DFT results

| compound | symmetry | system | theory | remark | result | measured |
|---|---|---|---|---|---|---|
| K2PdF4 (potassium tetrafluoropalladate(II)) | C2/m, no. 12 | - | DFT-r2SCAN | - | bulk-to-shear modulus ratio 2.45; longitudinal sound velocity 3.66 km/s; transverse speed of sound 1.88 km/s; average sound speed v_avg 2.11 km/s; Debye temperature 243 K; minimum lattice thermal conductivity 0.62 W/(m K) | - |
| Zr5Te4(210) surface | I4/m, no. 87 | - | DFT-r2SCAN | - | work function φ 3.51 eV | - |
| BaTeS3 | Pna21, no. 33 | - | r2SCAN+rVV10 | - | ΔE_hull 12 meV/atom; cohesive energy Ec 3.87 eV per atom; ρ_calc 4.21 g/cm³; ΔHf (incl. SOC) -1.071 eV per atom | - |
| ScHBrCl | P-6m2, no. 187 | - | r2SCAN+rVV10 | - | in-plane (ab) electron effective mass 3.1 m0; electron effective mass along c 36 m0 | - |
| HfTe3 | P21/m | - | r2SCAN+rVV10 | - | K0 34 GPa | bulk modulus = 45.3 GPa (295 K, high-pressure synchrotron powder diffraction) |
| ordered Cd0.75Zn0.25S | I-42m, no. 121 | carriers: electrons, level: amset, length: 16, thickness: 5, oxide: 1, gates: 2, supply: 0.7, off: -8 | DEVSIM, from AMSET on r2SCAN's bands | - | Ion (n-type FET) 1161 μA/μm | - |
| Sr10Cu5WMo4O30 | C2/m, no. 12 | - | DFT-r2SCAN | - | magnetization M 0.00 Bohr magnetons per atom | - |
| Ru2CoAl3 | I4/mmm, no. 139 | Fe_Co, 12.5% Fe-doped | HSE12s | - | density of electronic states g(E) within roughly 0.4 eV on either side of the Fermi level 0.258 states/eV per atom; spin polarization near the Fermi level -14.47 %; net spin magnetisation per cell 10.98 Bohr magnetons; maximum local spin moment 3.262 Bohr magnetons | - |
| C3H9Cl3N2Si | P21/c, no. 14 | - | r2SCAN+rVV10 | - | atomic volume 11.8 Å³/atom | volume = 12.25 Å³/atom (diffraction) |
| SnPbGe2 | P-4m2 | - | DFT-PBEsol | - | stiffness matrix element C33 67.63 GPa; stiffness matrix element C44 30.44 GPa; Poisson's ratio (Hill) 0.285; isotropic aggregate VP 3.448 km/s; shear sound speed (polycrystalline) 1.889 km/s; ΘD (elastic) 201.7 K | - |
| K3AlF6 | Fm-3m | - | DFT-r2SCAN | - | bulk-to-shear modulus ratio 3.34; longitudinal sound velocity 4.85 km/s; transverse speed of sound 2.24 km/s; average sound speed v_avg 2.53 km/s; Debye temperature 301 K; minimum lattice thermal conductivity 0.83 W/(m K) | - |
| Hf3ZrSe5Te3 | P3m1 | on the lattice of Hf3TiSe5Te3 | MS2 | - | density of electronic states g(E) within roughly 0.4 eV on either side of the Fermi level 0.236 states/eV per atom | - |
| Tl2Cu6Se3S | Cm, no. 8 | - | DFT-HSE06 | - | theoretical bandgap energy 0.97 eV | - |
| Sr2LaPaN4 | P2/m, no. 10 | - | DFT-HSE06 | - | theoretical bandgap energy 1.70 eV | - |
| orthorhombic antiperovskite Sr3SiO | - | - | r2SCAN+rVV10 | - | me*[010] 0.13 m0; electron effective mass along the a axis 0.36 m0; electron effective mass along c 0.39 m0 | - |
| Li2B4O7 (lithium tetraborate) | I41cd, no. 110 | - | DFT-PBE | - | static εr 5.7 | static permittivity = 9.5 (single crystal, (110) cut, <001> propagation SAW substrate) |
| CoNi3Al4 | Pmmm, no. 47 | - | DFT-PBEsol | - | density of electronic states g(E) within roughly 0.2 eV on either side of the Fermi level 0.495 states/eV per atom | - |
| monoclinic double perovskite Sr2YbNbO6 | - | at a temperature of 300 K | DFT-r2SCAN | - | 50% thermal conductivity accumulation frequency at 100 nm grain size 69 cm^-1; 90% thermal conductivity accumulation frequency at 100 nm grain size 189 cm^-1 | - |
| NbBeSi | Pnma, no. 62 | - | DFT-r2SCAN | - | interband imaginary permittivity ε″ at 3 eV 15; interband imaginary permittivity ε″ at 5 eV 13 | - |
| orthorhombic SrSi6N8(010) with a hexagonal Co(10-10) overlayer | - | - | r2SCAN+rVV10 | this method failed a lab check: work of separation | W_sep 2.43 J/m² | - |
| β-aluminum hydride | - | - | DFT-r2SCAN | - | energy separation between the two highest valence bands 0.00 eV | - |
| VSbO4 (vanadium antimonate) | Pbcn, no. 60 | - | DFT-r2SCAN | - | ρ_calc 4.87 g/cm³; cohesive energy Ec 5.11 eV per atom | VSbO4 (P42/mnm): density = 5980 kg/m³ |
| GaAlBiSb | Cc | +3% shear strain between [001] and [010] | PET-OMat-S (machine-learned potential) | - | min. optical phonon freq. at Γ (imag. as negative) 42.55 cm^-1 | - |
| NaYF4 (sodium yttrium fluoride) | P4/mmm, no. 123 | - | DFT-r2SCAN | - | formation energy from the elements -4.02 eV per atom | NaYF4 (alloy, P-6): formation enthalpy = -2311 kJ/mol, or -3.992 eV/atom (298 K, oxide melt solution calorimetry) |